DFT results

When MnSe (space group Cmcm) is calculated with r2SCAN (remark: not the ground state), the maximum local spin moment is 4.498 Bohr magnetons. We ran MS0 on Au (-0.75% uniaxial strain along [111]) and found that its atomic volume is 16.8 Å^3/atom. Experiment gives unstrained Au (Fm-3m) a volume of 16.96 Å³/atom (diffraction).